Computed values

r2SCAN+rVV10 with HSE06 band edges run on ordered Mg₀.₅Zn₀.₅Te in No. 115, Te vacancy (remark: further charges may be stable) finished: zero-phonon line for hole capture in charge state +1 = 1.28 eV, reorganisation energy λ for hole capture by a centre of charge +1 = 1.14 eV, average phonon energy for hole capture in charge state +1 = 18 meV, lower bound on the Huang–Rhys factor S for hole capture in charge state +1 = 64.2, classical energy barrier for hole capture by multiphonon emission at charge +1 = 0.00 eV
DFT (r2SCAN) run on Al3NAs2 in I-4m2, +4.5% biaxial strain in the (001) plane finished: computed electronic band gap = 1.31 eV
r2SCAN+U run on Fe₃CrV₄O₁₆ in No. 5 finished: stiffness matrix element C11 = 229 GPa, stiffness matrix element C12 = 120 GPa, stiffness matrix element C13 = 110 GPa, stiffness matrix element C22 = 209 GPa, stiffness matrix element C23 = 104 GPa, stiffness matrix element C33 = 269 GPa
hybrid DFT (HSE06) run on thallium(I) tetrafluoroborate in No. 62 finished: computed electronic band gap = 6.86 eV
hybrid DFT (HSE06) run on Y2MgPdO6 in R-3 finished: computed electronic band gap = 3.70 eV
hybrid DFT (HSE06) run on HfZrO4 in Pc, Sc on Hf's site next to a vacancy of O, an ordered alloy finished: transition level ε(2+/+) measured from the VBM = 0.42 eV, transition level ε(2+/+) measured down from the CBM = 5.16 eV, transition level ε(+/0) measured from the VBM = 4.07 eV, donor ionization energy (+/0) = 1.51 eV, acceptor ionization energy (0/-) = 4.27 eV, transition level ε(0/-) measured down from the CBM = 1.31 eV
DFT (r2SCAN) run on Y₇Pd₂Se₂ (1 0 0) in No. 44, Y₇Pd₂Se₂ termination above Y₇Pd₂Se₂ finished: work function = 3.02 eV
DFT (r2SCAN) run on Cr3C2 in R-3c finished: K_0 = 195 GPa [experiment: Cr3C2 (Pnma): bulk modulus = 292 GPa (powder, synchrotron XRD in a diamond anvil cell to 44.5 GPa)]
DD-RSH-CAM run on AgPtO₂ in No. 10, O vacancy, on the 2m position with fractional coordinates 0.27, 0, 0.37 finished: acceptor ionization energy (0/-) = 0.99 eV, transition level ε(0/-) measured down from the CBM = 0.99 eV, transition level ε(-/2-) measured from the VBM = 1.82 eV, transition level ε(-/2-) measured down from the CBM = 0.17 eV
an optimally tuned hybrid with spin-orbit coupling run on Cs₂SnSe₃ in No. 12 finished: computed electronic band gap = 3.71 eV
DFT (r2SCAN) run on CaScPd₂As₂ in No. 194 finished: reflectance at a wavelength of 450 nm = 40 %, reflectance at a wavelength of 550 nm = 38 %, reflectance at a wavelength of 633 nm = 38 %, reflectance at a wavelength of 650 nm = 39 %
DFT (r2SCAN) run on Hf₅Ga₃B in No. 193 finished: computed electronic band gap = 0.00 eV
r2SCAN+rVV10 run on ordered Hg₂GaTe₃I₀.₅Br₀.₅ in No. 1, temperature: 300 finished: maximum directional lattice thermal conductivity at 300 K from the Boltzmann transport equation with r2SCAN = 0.57 W/(m K), direction-averaged phonon thermal conductivity of the isotopically pure crystal at 300 K from the Boltzmann transport equation with r2SCAN = 0.47 W/(m K), proportion of heat-carrying phonon scattering due to four-phonon interactions in an r2SCAN BTE calculation at 300 K = 19.3 %, mean free path above which phonons carry half of the heat at 300 K (Boltzmann transport, r²SCAN) = 31.1 nm, aa component of the lattice thermal conductivity tensor at 300 K (BTE with r2SCAN force constants) = 0.49 W/(m K), lattice thermal conductivity along the b axis at 300 K (BTE, r2SCAN) = 0.42 W/(m K)
r2SCAN+rVV10 with HSE06 band edges run on Ca2Sb in I4/mmm, Sb vacancy, in the growth that favours it most (remark: further charges may be stable) finished: E_f(q = +1, E_F = E_VBM) = 0.57 eV
DFT (PBEsol) run on LaRh2Pt3 in Cmmm finished: average DOS within approximately ±0.4 eV of the Fermi level = 0.788 states/eV per atom
DFT (r2SCAN) run on ScIn₃ on top of GaN (10-10) finished: interface energy = 0.85 J m⁻²